BS$_3$Sn in P2$_1$/c; r2SCAN+rVV10; effective hole mass parallel to b 1.2 m0; hole effective mass at 2° from the a* axis 1.5 m0; m$_h$ at 2° to [001] 3.6 m0
MnP-type PtGe in Pnma; BEEF-vdW; formation energy per atom -0.41 eV atom⁻¹; vs lab value: formation enthalpy = -90.79 kJ/mol (direct synthesis calorimetry)
ordered Ba$_{0.5}$Ca$_{0.5}$ZnPb in P$\bar{3}$m1; HSEsol; frequency of the lowest Γ-point optical mode (negative values denote imaginary frequencies) 33.20 1/cm
ZrAuIn2 in P4/mmm; DFT-r2SCAN; DOS at E$_F$ with SOC 0.39 per eV per atom
NbW$_3$ in Pm$\bar{3}$n; DFT-PBEsol; electrical resistivity at 300 K 38.6 μΩ cm
CrF$_6$RbSr in Imma; r2SCAN+U shifted to the HSE06 gap; direct-transition absorption onset at α = 1 × 10⁴ cm⁻¹ 5.32 eV; calculated absorption onset energy minus bandgap 0.50 eV; direct-transition absorption onset at α = 10 × 10⁴ cm⁻¹ 8.54 eV; α$_{dir}$(589 nm) 0.00 per μm; ideal solar cell efficiency for a 0.5 μm thick absorber with direct absorption only 0.0 %
AgZnInSe3 in Cm; HSE06 with spin-orbit coupling where it matters, averaged at 300 K, over all directions; ⟨m$_h$*⟩ (HSE06) 0.60 m0
CsHg2Np3Cl12 in C2/m; r2SCAN+U; calculated band gap E$_g$ 0.00 eV
1L-MoS$_2$/1L-BiOBr; r2SCAN+rVV10 with HSE06 band edges (remark: this method failed a lab check: barrier for holes); valence band offset ΔE$_v$ (positive if lower in MoS$_2$) -1.84 eV
AgSnSe$_2$ (silver tin diselenide) in P4/mmm; DFT-r2SCAN; width of the hyperbolic region 0.39 eV; average interband ε₂ between 800 and 2500 nm 13
melt-quenched amorphous O$_{66.67}$Hf$_{16.67}$Si$_{16.67}$, Al atom occupying a Si site, mean over sites; DFT-HSE06 (remark: this method failed its lab check; a learned potential made the glass); (-/0) level relative to the valence band maximum 1.18 eV; (-/0) level's depth below the conduction band minimum 4.76 eV
Dy$_2$HfMgO$_6$ in P2$_1$/c; DFT-r2SCAN; formation energy per atom -3.68 eV atom⁻¹
CuNdS$_2$ in P2$_1$/c, Zr atom occupying a Nd lattice site, in the growth that favours it most; r2SCAN with HSE06 band edges (remark: further charges may be stable); formation energy E$_f$ of the defect with charge +1 for a Fermi level at the top of the valence band -0.20 eV; formation energy E$_f$ of the defect with charge -1 for a Fermi level at the top of the valence band 3.72 eV
Hf$_5$Si$_3$(10$\bar{1}$0) (P6$_3$/mcm)/ZrSiS(001) (P4/nmm) junction; r2SCAN+rVV10; ideal work of separation (W$_{sep}$) 2.48 J/m²; minimum atom–atom distance between film and substrate 2.43 Å; contact potential difference -0.90 eV
Ba$_4$Nb$_2$O$_{12}$Te in R3m, electron carriers; r2SCAN + spin-orbit coupling; S (900 K, doping 1e+18 cm⁻³) -796 μV/K; S (900 K, doping 1e+19 cm⁻³) -598 μV/K; S (900 K, doping 1e+20 cm⁻³) -400 μV/K; S (900 K, doping 1e+21 cm⁻³) -205 μV/K
Rh5PtGa6 in Immm; DFT-r2SCAN; Rh-4d N(E$_F$) per eV per Rh atom 0.36; Pt-5d N(E$_F$) per eV per Pt atom 0.16; Ga-4s N(E$_F$) per eV per Ga atom 0.063; Ga-4p N(E$_F$) per eV per Ga atom 0.14
interface between Pt(111) and Mo$_2$N(100); r2SCAN+rVV10 (remark: this method failed its lab check); separation work 4.13 J/m²; adhesion energy W$_{ad}$ (capped at twice the metal's surface energy) 4.13 J/m²; equilibrium contact angle 15 deg
Ir$_6$VW in P$\bar{6}$m2; DFT-r2SCAN; reflectance at 450 nm 65 %; reflectance at 550 nm 61 %; reflectance at 633 nm 60 %; reflectance at 650 nm 60 %
GaIr$_4$Sn$_3$Sr$_2$ in P$\bar{4}$m2; DFT-r2SCAN; free-carrier plasma energy without interband screening 3.78 eV; minimum unscreened plasma energy over polarizations 2.80 eV; lowest plasmon energy 12.92 eV; plasmonic figure of merit −ε′/ε″ at 633 nm 0.21; solar absorptance α$_s$ (opaque) 41 %; visible transmittance T$_{vis}$ at a film thickness of 10 nm 28 %
C$_2$PdRb$_2$ in P$\bar{3}$m1, (21$\bar{3}$0) slab, top layer Rb, then PdC$_2$, from the bulk band edges; DFT-r2SCAN; CBM depth below vacuum 1.26 eV
ZnSe(110) (F$\bar{4}$3m) on YSF(10$\bar{1}$0) (P6$_3$/mmc); r2SCAN+rVV10 with HSE06 band edges; valence band offset ΔE$_v$ (positive if lower in YSF) 0.70 eV; conduction band offset ΔE$_c$ (positive if lower in YSF) -0.49 eV
SrTiN$_2$(001) (P4/nmm)/TiO$_2$(112) (I4$_1$/amd) junction; r2SCAN+rVV10; ideal work of separation (W$_{sep}$) 0.948 J/m²; minimum atom–atom distance between film and substrate 2.49 Å; interfacial dipole shift -2.46 eV
CsCl-type LaZn; DFT-r2SCAN; dν/dP of the highest-wavenumber mode 4.7 cm-1/GPa; mode Grüneisen parameter of the highest-frequency phonon 2.00; lowest Grüneisen parameter among modes from 50 cm-1 upward 2.0; volumetric elastic modulus 49 GPa
Na2Re3S6 in C2/c; DFT-r2SCAN; ratio of bulk modulus to shear modulus 1.71; longitudinal acoustic velocity 3.47 km/s; shear wave velocity 1.99 km/s; v$_m$ 2.21 km/s; Debye temperature (Θ$_D$) 242 K; minimum phonon thermal conductivity 0.56 W/mK